formula, space group, system, experiment, method, remark, result
CsAlH4, Pnma, positive charge carriers (holes), -, HSE06 with spin–orbit coupling, "The holes are so heavy that they may hop rather than move in bands, which the calculation assumes", thermoelectric power (TEP) at 300 K with doping of 1e+18 per cubic centimetre 776 μV/K; thermoelectric power (TEP) at 300 K with doping of 1e+19 per cubic centimetre 578 μV/K; thermoelectric power (TEP) at 300 K with doping of 1e+20 per cubic centimetre 380 μV/K; thermoelectric power (TEP) at 300 K with doping of 1e+21 per cubic centimetre 184 μV/K
LiAcCl4, I41/a, -, -, r2SCAN+rVV10 shifted to the HSE06 gap, -, absorption threshold for vertical transitions at α = 1 μm⁻¹ 6.96 eV; calculated excess of the optical onset over the energy gap 0.07 eV; absorption threshold for vertical transitions at α = 10 μm⁻¹ 7.01 eV; direct-transition absorption coefficient α(589 nm) 0.00 per μm; limiting efficiency of a 0.5-micrometre-thick solar cell based on the direct absorption spectrum 0.0 %
AgCu, P4/mmm, -, -, hybrid DFT (HSE06), -, calculated band gap E_g 0.0 eV
Tm2Sn2O7, Fd-3m, -, -, DFT (r2SCAN), -, mean Tm on-site force constant 175 N/m; mean Sn on-site force constant 473 N/m; mean O on-site force constant 218 N/m
Na4Mn2(P2O7)F6, P2/c, -, -, hybrid DFT (HSE06), -, calculated minimum vertical gap between the valence and conduction bands 3.51 eV
La2Pd4Ge3As, P4mm, -, -, DFT (r2SCAN), "metallic, and in good metals electrons carry most of the heat", bulk modulus divided by modulus of rigidity 2.55; P-wave velocity V_P 4.51 km s⁻¹; shear-wave speed c_s 2.29 km s⁻¹; average elastic wave velocity v_m 2.56 km s⁻¹; T_D 283 K; minimum lattice thermal conductivity 0.70 W m⁻¹ K⁻¹
Si channel with a Hf0.9Si0.1O1.45N0.36 dielectric, -, -, -, DFT (r2SCAN), a learned potential made the glass; this method failed its lab check, volumetric mass density of the gate dielectric 8.621 g/cm³; insulator ε_∞ 4.450
FrMoF4, P4/mbm, -, -, hybrid DFT (HSE06), -, calculated minimum vertical gap between the valence and conduction bands 3.68 eV
MgZn3O4, Pmn21, -, -, DFT (r2SCAN), -, temperature derivative of the conduction band minimum energy at 300 K without thermal expansion -0.20 meV/K; conduction band edge shift due to zero-point motion in a fixed cell -101 meV; fixed-lattice ΔE_CBM(300 K) -134 meV
Sn3GeO8, Immm, -, -, DFT (r2SCAN), -, r2SCAN-calculated ε_inf 4.15
Hf2Mn3Ga, R-3m, -, -, DFT (r2SCAN), -, bulk elastic modulus 100 GPa
marokite (CaMn2O4), -, -, -, r2SCAN+U, -, root-mean-square displacement of Ca along one axis at 298 K 0.074 Å; root-mean-square displacement of Mn along one axis at 298 K 0.070 Å; root-mean-square displacement of O along one axis at 298 K 0.076 Å
Zn4SnSe5, I4/mmm, -, -, MACE-MPA-0 (machine-learned potential), -, lowest Γ-point phonon frequency excluding acoustic modes (imaginary reported as negative) -54.95 cm-1
YMg5Ag, Cmcm, -, -, DFT (r2SCAN), -, elastic tensor component C44 20.4 GPa; elastic tensor component C55 48.0 GPa; elastic tensor component C66 32.7 GPa
EuPdTl2, Cmcm, -, -, DFT (r2SCAN), -, Eu magnetic moment 6.85 Bohr magnetons
CuTe2Se2, C2/c, -, -, r2SCAN+rVV10, -, density of states at the Fermi level 0.38 per eV per atom
alpha-Al2O3, -, -, -, a fit to the RPA's screening (on r2SCAN's bands), -, screening parameter μ 1.52 Å⁻¹
BaSmCuO2(BO3), P4bm, -, -, r2SCAN shifted to the HSE06 gap, -, n_⊥c (λ = 589 nm) 2.22; refractive index along the c axis at 589 nm 1.86
ScMg2Ni9, R-3m, -, -, DFT (r2SCAN), -, magnetization 0.25 T; spin polarization ratio at the Fermi level -46 %
Na5CuO2(CO3), Pmm2, -, -, DFT (r2SCAN), -, E_hull 27 meV atom⁻¹; cohesive energy of the solid 4.12 eV per atom; density ρ 2.53 g/cm³
KCoP3O9, P-6c2, -, -, r2SCAN+U shifted to the HSE06 gap, -, absorption threshold for vertical transitions at α = 1 μm⁻¹ 5.90 eV; calculated excess of the optical onset over the energy gap 0.84 eV; absorption threshold for vertical transitions at α = 10 μm⁻¹ 8.35 eV; direct-transition absorption coefficient α(589 nm) 0.00 per μm; limiting efficiency of a 0.5-micrometre-thick solar cell based on the direct absorption spectrum 0.0 %
LiC2HO2, P-1, +3% uniaxial strain along [100], "unstrained LiC2HO2 (P-1): volume 9.79 Å³/atom (120 K, diffraction)", PET-MAD-S 1.6 (machine-learned potential), -, volume per atom 10 Å³ per atom
BeZnSn2As4, I-42m, -, -, DFT (r2SCAN), -, gravimetric heat capacity at constant volume (298 K) 0.297 J/g·K
Mg13Rh, C2/m, -, -, DFT (r2SCAN), -, ε_2^inter(3 eV) 5.9; ε_2^inter(5 eV) 1.4
BaSn2O3, C2/c, external pressure of 0.5 GPa, -, hybrid DFT (HSE06), -, calculated band gap E_g 1.7 eV
BaAg2Nb2O7, Imm2, -, -, DFT (r2SCAN), -, E_hull 65 meV atom⁻¹; cohesive energy of the solid 5.69 eV per atom; density ρ 6.23 g/cm³
GaGeIO6, P312, -, -, DFT (r2SCAN), doubtful, electron effective mass 0.85 m₀
Ca5VN5, Pbcm, at 300 K, -, DFT (r2SCAN), -, lattice thermal conductivity (κ_l) along [100] 4.0 W m⁻¹ K⁻¹; b-axis lattice thermal conductivity 4.2 W m⁻¹ K⁻¹; lattice part of the thermal conductivity along c 4.7 W m⁻¹ K⁻¹
CaZn2Ge2, C2/m, -, -, DFT (r2SCAN), -, ε_2^inter(3 eV) 23; ε_2^inter(5 eV) 7.5
SrScRh2, P4/mmm, -, -, DFT (r2SCAN), -, ε_2^inter(3 eV) 9.5; ε_2^inter(5 eV) 9.4
HfxZr1−xS2 (x = 0.371), P-3m1, random-alloy phase, -, hybrid DFT (HSE06), -, calculated band gap E_g 1.7 eV
HfRh4Zn2Si, P4/mmm, -, -, TM, -, N(E) within ~0.2 eV of E_F 0.217 states/eV per atom